[HSE06] Cs3Sr2US6 (C2/m): theoretical minimum direct band gap = 2.92 eV
[HSE06] Ba₂AuN (R-3m, #166): theoretical minimum direct band gap = 1.10 eV, theoretical E_gap with SO coupling = 0.95 eV, theoretical direct gap E_g,dir with spin-orbit coupling included = 1.01 eV
[r²SCAN+rVV10] C₁₀H₁₆O₄ (P2₁, #4): theoretical minimum direct band gap = 4.74 eV
[r²SCAN] Sr2ZnS3 (Pnma): theoretical minimum direct band gap = 2.80 eV
[r²SCAN+rVV10] ordered Cd₀.₅Zn₀.₅P₂ (P4₁, #76): theoretical minimum direct band gap = 1.71 eV
[HSE06] TlScSe4 (P4/nbm): theoretical minimum direct band gap = 2.00 eV, theoretical E_gap with SO coupling = 0.74 eV, theoretical direct gap E_g,dir with spin-orbit coupling included = 1.77 eV
[HSE06] Ba4As2O (P21/m): theoretical minimum direct band gap = 1.25 eV, theoretical E_gap with SO coupling = 1.17 eV
[HSE06] NaNiRhCl₆ (P-31c, #163): theoretical minimum direct band gap = 3.51 eV
[HSE06] KSmSe₄ (P4/nbm, #125) (remark: 4f levels left out): theoretical minimum direct band gap = 2.16 eV
[HSE06] Sr₃LaNb₃O₁₂ (R3, #146): theoretical minimum direct band gap = 4.88 eV
[r²SCANh] olivine-type lithium lutetium orthosilicate: theoretical minimum direct band gap = 6.39 eV, density ρ = 5.65 g/cm³, energy relative to competing phases = -2 meV per atom
[HSE06] rock-salt SrSe (Fm-3m): theoretical minimum direct band gap = 3.74 eV [expt.: smallest direct gap = 4.47 eV (NaCl type, single crystal, 2 K, direct gap at X point)]
[HSE06] Na₃SiTe₃ (P2₁/c, #14): theoretical minimum direct band gap = 2.74 eV, theoretical E_gap with SO coupling = 2.65 eV, theoretical direct gap E_g,dir with spin-orbit coupling included = 2.67 eV
[HSE06] MgSc₂SnO₆ (R3, #146): theoretical minimum direct band gap = 5.57 eV, theoretical E_gap with SO coupling = 5.56 eV, theoretical direct gap E_g,dir with spin-orbit coupling included = 5.56 eV
[HSE06] Cs₃BS₃ (P2₁/c, #14): theoretical minimum direct band gap = 3.53 eV, theoretical E_gap with SO coupling = 3.51 eV
[HSE06] BaBiBS₄ (P-1, #2): theoretical minimum direct band gap = 2.89 eV, theoretical E_gap with SO coupling = 2.44 eV [expt.: BaBiBS4 (C2/m): band gap = 2.34 eV (experimental value quoted from Geng et al.)]
[HSE06] ordered Hf₀.₅Zr₀.₅O₂ (P2₁2₁2, #18): theoretical minimum direct band gap = 6.11 eV, theoretical E_gap with SO coupling = 6.10 eV, density ρ = 7.49 g/cm³, energy relative to competing phases = 29 meV per atom
[HSE06] PtSi₃As₂ (P1, #1): theoretical minimum direct band gap = 1.25 eV, theoretical E_gap with SO coupling = 0.76 eV, theoretical direct gap E_g,dir with spin-orbit coupling included = 1.25 eV
[GW (G₀W₀@r²SCAN)] Zn₃BeSe₄ (P-43m, #215): theoretical minimum direct band gap = 3.39 eV, VBM quasiparticle weight Z = 0.79, Z factor at the conduction band edge = 0.81, theoretical E_gap with SO coupling = 3.27 eV, theoretical direct gap E_g,dir with spin-orbit coupling included = 3.27 eV
[r²SCAN+U+rVV10] CuCoCl₃ (C2/m, #12): theoretical minimum direct band gap = 1.27 eV
[r²SCANh] La4FeSb2S10 (Pbcm), on the r2SCAN structure: theoretical minimum direct band gap = 1.54 eV
[r²SCAN] Li₂AlO(BO₃) (P2₁/c, #14): theoretical minimum direct band gap = 5.73 eV
[HSE06] Cs₂RbAu₃Sb₂ (R-3m, #166): theoretical minimum direct band gap = 1.89 eV, theoretical E_gap with SO coupling = 1.63 eV, theoretical direct gap E_g,dir with spin-orbit coupling included = 1.87 eV
[HSE06] SrRuO₄ (I4₁/a, #88): theoretical minimum direct band gap = 2.22 eV
[r²SCAN] SrBi₂F₈ (C2/m, #12): theoretical minimum direct band gap = 5.07 eV, theoretical E_gap with SO coupling = 4.25 eV
[HSE06] CaCuScTeSe2 (Cmcm): theoretical minimum direct band gap = 1.07 eV, theoretical E_gap with SO coupling = 0.94 eV, theoretical direct gap E_g,dir with spin-orbit coupling included = 0.97 eV
[r²SCAN+rVV10] Cu₂Cd₃Br₈ (C2/m, #12): theoretical minimum direct band gap = 1.76 eV
[HSE06] BaHf(PO₄)₂ (C2/m, #12): theoretical minimum direct band gap = 6.84 eV, density ρ = 4.64 g/cm³, energy relative to competing phases = -16 meV per atom
[HSE06] ZnInBr₃ (P1, #1): theoretical minimum direct band gap = 3.74 eV, theoretical E_gap with SO coupling = 3.63 eV
[HSE06] LiSr₂(CN₂)Br₃ (Fd-3m, #227): theoretical minimum direct band gap = 5.23 eV, theoretical E_gap with SO coupling = 5.23 eV
[r²SCANh] Sr₂SnS₃F₂ (Pnma, #62): theoretical minimum direct band gap = 3.23 eV
[HSE06] ordered Cs₀.₂K₀.₈Cl (Immm, #71): theoretical minimum direct band gap = 6.34 eV, theoretical E_gap with SO coupling = 6.28 eV